Simulation summary

Zr5AgSb3 [No. 193], (0001) surface, Zr2Ag-terminated, with Zr3Sb3 beneath by DFT (r2SCAN) => work function 3.18 eV
KMg4(PO4)3 [No. 58] by DFT (r2SCAN) => bulk modulus B 85 GPa
PbCdSn2Se4 [No. 10], (001) biaxial strain, ε = -0.8% by BEEF-vdW => strain-induced change in total energy 0.849 meV/atom, mean in-plane stress σ_∥ (positive = tensile) -0.554 GPa
ZrPtZnIn [No. 216] by DFT (r2SCAN) => reflectivity for light of wavelength 450 nm 48 %, reflectivity for light of wavelength 550 nm 47 %, reflectivity for light of wavelength 633 nm 45 %, reflectivity for light of wavelength 650 nm 48 %
antifluorite K2Se by vdW-DF-cx => heat of formation -1.12 eV/atom [experiment: formation enthalpy = -394 kJ/mol (298 K, thermochemical tables)]
TiSiO4 [F-43m], Ti on Si's site by r²SCAN with HSE06 band edges => acceptor level (−1/0) above E_v 5.40 eV, acceptor level (−1/0) below E_c 0.46 eV
4H-SiC [No. 186], Sr_C, 2a site at x = 0, y = 0, z = 0.19, growth conditions giving the lowest defect formation energy by r²SCAN with HSE06 band edges (remark: further charges may be stable) => energy of formation for net charge +4 with the electron chemical potential at the VBM 5.99 eV, energy of formation for net charge +3 with the electron chemical potential at the VBM 6.60 eV, energy of formation for net charge +2 with the electron chemical potential at the VBM 8.24 eV, energy of formation for net charge +1 with the electron chemical potential at the VBM 10.26 eV, energy of formation for net charge 0 with the electron chemical potential at the VBM 13.15 eV, energy of formation for net charge -1 with the electron chemical potential at the VBM 15.78 eV
BaGa2Se2S2 [Cccm], holes by r²SCAN with spin–orbit coupling => thermoelectric power (TEP) at 900 K with doping of 1e+18 per cubic centimetre 674 μV K⁻¹, thermoelectric power (TEP) at 900 K with doping of 1e+19 per cubic centimetre 476 μV K⁻¹, thermoelectric power (TEP) at 900 K with doping of 1e+20 per cubic centimetre 281 μV K⁻¹, thermoelectric power (TEP) at 900 K with doping of 1e+21 per cubic centimetre 110 μV K⁻¹
Fe3Pt12Al [P4/mmm], +0.75% biaxial strain in the (001) plane by DFT (PBEsol) => average volume per atom 14.5 Å^3/atom
YTaO4 [No. 115], 10 GPa by SevenNet-0 (machine-learned potential) (remark: without LO-TO splitting) => highest-frequency Γ mode without LO–TO splitting 716 cm-1 [experiment: YTaO4 (M fergusonite (monoclinic)) at ambient pressure: highest zone-centre phonon = 825 cm⁻¹ (Raman-active modes only, Raman spectroscopy)]
ZnGa2TeSe3 [P1] by hybrid DFT (HSE06) => computed minimum direct energy gap 2.19 eV, bandgap calculated with spin–orbit coupling (SOC) 2.06 eV, computed lowest direct bandgap including spin-orbit interaction 2.06 eV
AsP [No. 11], nanosheet, 3L by r²SCAN+D3(BJ) => mean nearest-neighbor separation 2.320 Å, thickness t measured between outermost atomic centres 10.76 Å, average interlayer spacing 4.659 Å
C15H18N2 [P-1] by r²SCAN+rVV10 => first-order pressure coefficient of the electronic gap -92.6 meV/GPa, computed band gap volume deformation potential 0.99 eV, computed volume deformation potential of the minimum direct band gap 0.92 eV, bulk modulus B 10.6 GPa
YCoGe [No. 189] by DFT (r2SCAN) => heat of formation -0.60 eV/atom
SiAsS [C2/m] by r²SCAN+rVV10 => heat of formation -0.38 eV/atom
Ti6IrSb [No. 200] by DFT (r2SCAN) => mean Bader effective charge Q_B of Ti 0.79 e, mean Bader effective charge Q_B of Ir -3.02 e, mean Bader effective charge Q_B of Sb -1.71 e
LaTi2Ir3 [No. 123] by SevenNet-l3i5 (machine-learned potential) (remark: without LO-TO splitting) => highest-frequency Γ mode without LO–TO splitting 265 cm-1
Ba5Sn2O9 [No. 139] by DFT (r2SCAN) => heat of formation -2.62 eV/atom
Mg6Ir2Au [P-3m1] by DFT (r2SCAN) => 5d orbital population per Ir atom (occupied states) 8.8, iridium 5d band centre (filled states only, Fermi level at zero) -2.29 eV, 5d orbital population per Au atom (occupied states) 9.8, gold 5d band centre (filled states only, Fermi level at zero) -5.52 eV
K2AgCr2O8·2H2O [No. 2] by DFT (r2SCAN) => magnetic moment 0.00 μB per atom
LaRuIrP2 [No. 119] by hybrid DFT (HSE06) => computed band gap 0.00 eV
MgPt3O8 [No. 166] by r²SCAN+D3(BJ) => min. optical phonon freq. at Γ (imag. as negative) 135.8 cm-1
Ni6Pt2Sb [No. 2] by r²SCAN with spin–orbit coupling => total spin magnetisation (μ₀M_spin) 0.35 T
CdAt3 [C2] by DFT (r2SCAN) => bulk modulus B 6 GPa
C7H5Br2NO2 [No. 2], -1% uniaxial deformation along [001] by HSE06+D3(BJ) (remark: doubtful) => electron band mass 5.05 m_e
delafossite YCuO2 [No. 166], (10-10) biaxial strain, ε_∥ = +2.4%, ε_⊥ = 0 by G0W0+BSE => binding energy of the first direct exciton 1.145 eV, optical gap (lowest bright exciton) 3.487 eV, index of refraction at 589 nm (excitons included) 2.315
ScZr2Zn6, slab cut parallel to the (10-10) plane, ~13 Å slab cut parallel to {11-20} of the hexagonal parent structure, with In occupying the outermost Zn sites by hybrid DFT (HSE06) => average DOS within approximately ±0.2 eV of the Fermi level 0.546 states/eV per atom
FePd3 [No. 194] by DFT (r2SCAN) => Fe magnetic moment 3.55 Bohr magnetons, Pd magnetic moment 0.30 Bohr magnetons [experiment: FePd3 (AuCu3 type, Pm-3m): ordered moment = 0.35 μB (for Pd); FePd3 (ordered AuCu3 type, Pm-3m): ordered moment = 2.73 μB (for Fe)]
SrCu4Sn2 [No. 140], p-type conduction by r²SCAN with spin–orbit coupling (remark: The undoped crystal's own electrons and holes change the coefficient by 10 μV/K or more up to 10²¹ per cm³ at 300 K, up to 10²¹ at 600 K and up to 10²¹ at 900 K, and the second set's often at heavier doping and lower temperature too. Those values, of which some even have their sign reversed, hang on the overlap, and on giving electrons and holes the same relaxation time. r2SCAN can close a real gap) => thermoelectric power (TEP) at 900 K with doping of 1e+18 per cubic centimetre -4 μV K⁻¹, thermoelectric power (TEP) at 900 K with doping of 1e+19 per cubic centimetre -4 μV K⁻¹, thermoelectric power (TEP) at 900 K with doping of 1e+20 per cubic centimetre -4 μV K⁻¹, thermoelectric power (TEP) at 900 K with doping of 1e+21 per cubic centimetre -8 μV K⁻¹
Hg3ZnS4 [No. 152] by strained cells' levels (r²SCAN, without spin-orbit coupling) => deformation potential E_def of the valence band 1.2 eV
Ag2Al3 [No. 166] by DFT (r2SCAN) => spectral width of the hyperbolic regime 0.00 eV, average imaginary part of the interband relative permittivity (800–2500 nm) 72
CaBi2 [No. 141] by r²SCAN+rVV10 (remark: metallic, and in good metals electrons carry most of the heat) => electronic thermal conductivity at 300 K from the Wiedemann–Franz law (r2SCAN) 18 W/m·K, K/μ 2.23, compressional wave velocity 2.89 km s⁻¹, transverse acoustic velocity 1.53 km s⁻¹, mean sound velocity v_m 1.71 km s⁻¹, T_D 163 K, minimum lattice thermal conductivity κ_min 0.34 W/m·K [experiment: CaBi2 (orthorhombic ZrSi2 type, Cmcm): Debye temperature = 157 K (single crystal, calorimetric, low-temperature specific heat in 500 Oe)]